Computed values

Calculations on trigonal K2 Mg2 O7 Si2 (space group P-31m) with MACE-MPA-0 (machine-learned potential) yield an atomic volume of 11.8 Å^3/atom.

Calculations on trigonal F6 Ir1 Na2 (space group P-31m) ((0001) biaxial strain, ε = +1%) with mBEEF yield a highest spin moment of any atom of 0.769 μ_B.

As measured, Au1 Cs1 Te1 (Pmma) has a volume of 39.55 Å³/atom (diffraction). With r2SCAN+rVV10, we obtain for orthorhombic Au1 Cs1 Te1 (space group Pmma) an atomic volume of 38.9 Å^3/atom.

With r2SCAN meta-GGA, we obtain for rhombohedral Ag1 Au3 Mg4 (space group R-3m) a density of electronic states at ε_F of 0.28 per eV per atom.

Calculations on tetragonal Fe1 Ta3 (space group P4/mmm) with r2SCAN meta-GGA yield a first-neighbor distance r(Ta–Fe) of 2.70 Å and a shortest Ta–Ta bond length of 2.84 Å.

With r2SCAN meta-GGA, we obtain for monoclinic Ga5 La5 Zn2 (space group C2/m) a mean Bader charge on lanthanum atoms of 1.26 e, a mean Bader charge on zinc atoms of -0.52 e and a mean Bader charge on gallium atoms of -1.06 e.

With PET-OMat-S (machine-learned potential), we obtain for Ag2SiSTe2 (space group Cmc21) a lowest optical phonon frequency at Γ (imaginary shown as negative) of 18.74 cm-1.

With PET-MAD-S 1.6 (machine-learned potential), we obtain for CuBiOTe (space group P4/nmm) (+1.5% uniaxial strain along [100], other dimensions held) an energy relative to the unstrained structure of 1.751 meV per atom and a tension-positive uniaxial stress of 1.842 GPa.

Calculations on Cs2PbHgCl6 (space group Fm-3m) with r2SCAN meta-GGA yield a hole effective mass (harmonic mean over directions) of 0.486 m_e.

With PBEsol+DMFT at 600 K, we obtain for SrCoN (space group P42/mmc) (double counting: following, bands: pbesol, kelvin: 600) a relative DMFT spectral weight of the magnetic ions at the poorer gap edge (taken as 0 for no gap or a gap set by a wide band) of 0.00 %.

With HSE06+BSE, we obtain for monoclinic Li1 Lu2 O6 Ta1 (space group P21/c) (constrained to the LiLa2TaO6 lattice) (remark: doubtful) a binding energy of the lowest zero-momentum exciton of 0.899 eV, an energy of the lowest optically active exciton of 4.864 eV and a n at 589 nm including e–h interaction of 2.113.

With HSE06 hybrid DFT, we obtain for CaBi2ScO6 (space group R3) a calculated electronic band gap of 0.74 eV.

With HSE06 hybrid DFT, we obtain for Li2Fe2O(PO4)2F (space group P1) a calculated electronic band gap of 1.80 eV.

With r2SCAN+rVV10, we obtain for trigonal Ce1 Mo2 O8 (space group P-3m1) a monolayer thickness excluding van der Waals radii of 7.01 Å, a layer strain upon isolation from the bulk of -1.8 %, a stacking period per layer in the parent crystal of 4.84 Å and a minimum interlayer atom–atom distance of 3.14 Å.

Calculations on tetragonal As2 I2 Sn1 Zn2 (space group P-4m2) with HSE06 hybrid DFT yield a calculated electronic band gap of 1.70 eV.

With r2SCAN meta-GGA, we obtain for tetragonal Fe3 Ga2 Mn3 (space group P-4m2) a B_0 of 115 GPa.

With r2SCAN meta-GGA, we obtain for orthorhombic B4 Cr1 Nb1 (space group Immm) an absorption cross section per unit volume of a small sphere in water from 400 to 700 nm of 16 μm²/μm³ and an absorption cross section per unit volume of a small sphere in water from 700 to 1350 nm of 3.8 μm²/μm³.

Calculations on monoclinic F5 Mg1 Sb1 (space group C2/c) with r2SCAN+rVV10 yield an atomic volume of 13.9 Å^3/atom.

With DFT-LDA, we obtain for rhombohedral Hg1 Na1 (space group R-3m) a N(E) within ~0.2 eV of E_F of 0.431 states/eV per atom and a Fermi velocity averaged over the Fermi surface of 9.398 10⁵ m/s.

Calculations on BeGeN2 (space group Pna21) with r2SCAN meta-GGA yield a ΔH_f of -0.76 eV per atom.

Calculations on monoclinic O8 W2 Zr1 (space group C2/m) with r2SCAN+rVV10 yield an electron effective mass in a direction tilted 2 degrees from the a axis of 0.67 m_e, a m_e*[010] of 0.96 m_e and an electron effective mass at 2° from the normal to the ab plane of 9.1 m_e.

Calculations on cubic O6 Sn3 Zn1 (space group Ia-3) with r2SCAN meta-GGA yield a 633 nm reflectivity contrast between light polarizations of 0 points, an imaginary part of the interband dielectric function averaged over 800–2500 nm of 4.6, a spectrally averaged (700–1350 nm) volume-normalised absorption of a small nanosphere in water of 29.1 μm² per μm³ and a spectrally averaged (400–700 nm) volume-normalised absorption of a small nanosphere in water of 10.1 μm² per μm³.

With r2SCAN meta-GGA, we obtain for the (10-10) surface of LaCo6Si4 (space group P-6m2) (ending in 2 Co over Si, Si, 2 Co and Co) a WF of 4.15 eV.

With r2SCAN meta-GGA, we obtain for hexagonal Hf5 Sn4 (space group P63/mcm) a stiffness coefficient c11 of 214 GPa, a stiffness coefficient c12 of 81.3 GPa, a stiffness coefficient c13 of 59.4 GPa, a stiffness coefficient c33 of 241 GPa and a stiffness coefficient c44 of 62.9 GPa.

Calculations on cubic C4 Hf1 Ta3 (space group Pm-3m) with r2SCAN meta-GGA yield a r2SCAN work of adhesion to Cu(001) of 1.88 J/m² and a W_ad/W_coh with Cu(001) (r2SCAN) of 0.54.

Calculations on orthorhombic Gd7 O12 Y1 (space group I212121) (temp. 300 K) with r2SCAN meta-GGA yield a lattice thermal conductivity along the a axis of 9.2 W m-1 K-1, a κ_lat (b axis) of 9.2 W m-1 K-1 and a lattice thermal conductivity κ_l in the c direction of 9.0 W m-1 K-1.

With r2SCAN meta-GGA, we obtain for Ir3Si (space group I4/mcm) a B_0 of 321 GPa.

With r2SCAN+rVV10 with HSE06 band edges, we obtain for Cs_Na in double perovskite Cs2NaErCl6 (under the most favorable growth conditions for the defect) (remark: further charges may be stable) a formation energy E_f of the defect with charge +2 for a Fermi level at the top of the valence band of 0.13 eV, a formation energy E_f of the defect with charge +1 for a Fermi level at the top of the valence band of -0.24 eV and a formation energy E_f of the defect with charge 0 for a Fermi level at the top of the valence band of 1.54 eV.

With r2SCAN meta-GGA, we obtain for orthorhombic Au2 S1 (space group Cmcm) a stiffness coefficient c44 of 23.2 GPa, a stiffness coefficient c55 of 1.8 GPa and a stiffness coefficient c66 of 3.6 GPa.

Calculations on rhombohedral Au1 P1 Sr2 (space group R-3m) with GGA-PBEsol yield an elastic constant C13 of 28.19 GPa, an elastic constant C33 of 35.54 GPa, an elastic constant C44 of 27.28 GPa, a Poisson's ratio (Hill) of 0.272, an aggregate compressional wave velocity V_P of 3.286 km s⁻¹ and a transverse wave speed c_T in a polycrystalline solid of 1.840 km s⁻¹.

With r2SCAN meta-GGA, we obtain for tetragonal Au3 Pd4 Sb1 (space group I4/mmm) (remark: elastically unstable) a stiffness coefficient c11 of 243 GPa, a stiffness coefficient c12 of 82.0 GPa, a stiffness coefficient c13 of 140 GPa, a stiffness coefficient c33 of 211 GPa, a stiffness coefficient c44 of 41.4 GPa and a stiffness coefficient c66 of -4.1 GPa.

Calculations on orthorhombic Eu1 O16 Ta6 (space group Amm2) with r2SCAN meta-GGA yield a principal EFG component V_zz at the Eu site of 16.0 ×10²¹ V/m², an EFG asymmetry parameter η at the Eu site of 0.27, a Eu quadrupolar coupling constant C_Q (absolute value) of 349 MHz and a highest-frequency Eu NQR line of 103 MHz.